DFT results

Mg2CdSeS2 [Cmc21] / r2SCAN+rVV10 / volume: 24.4 Å3/atom
ordered Rb0.5Cs0.5InSe2 [P-6m2] / PBEsol / volume: 29.0 Å3/atom
LiBaGaSb2 [I-4m2] / r2SCAN+rVV10 / volume: 27.6 Å3/atom
Au2In [Fd-3m] / HISS / volume: 20.2 Å3/atom
PdAsSe [P21/c] / r2SCAN / volume: 19.9 Å3/atom [lab value: PdAsSe (P213): volume 18.87 Å³/atom (diffraction)]
YTlGeI6 [P312] / mBEEF / volume: 45.1 Å3/atom
ScxTi1−xPd2In (x = 0.75) [Fm-3m], substitutionally disordered alloy / r2SCAN / volume: 17.2 Å3/atom
SrAg2GaAl [P4/nmm] / r2SCAN / volume: 22.0 Å3/atom